| formula | symmetry | case | experimental value | method | remark | electronic specific-heat coefficient γ [mJ/(mol K²)] |
|---|---|---|---|---|---|---|
| CaRhSi | P4/nmm, No. 129 | - | - | PBEsol+DMFT | - | 3.315 |
| D019 Ni3Sn | - | - | Sommerfeld coefficient 9 mJ/(mol K²) (from the heat capacity, on a polycrystal) | PBEsol+DMFT | - | 7.008 |
| Fe5NiAl6 | Cmmm, No. 65 | (010)-oriented surface, film thickness 6.0 Å | - | PBEsol+DMFT | - | 184.7 |
| CrRh2Ni9 | P4/mmm | - | - | PBEsol+DMFT | - | 112.79 |
| ZrVAs | Fmmm, No. 69 | - | - | PBEsol+DMFT | - | 5.949 |
| VTa8 | I4/mmm, No. 139 | - | - | PBEsol+DMFT | - | 29.844 |
| Ti5CrN6 | C2/m, No. 12 | - | - | PBEsol+DMFT | not the ground state | 32.81 |
| Co3Si | P63/mmc | - | - | PBEsol+DMFT | - | 22.700 |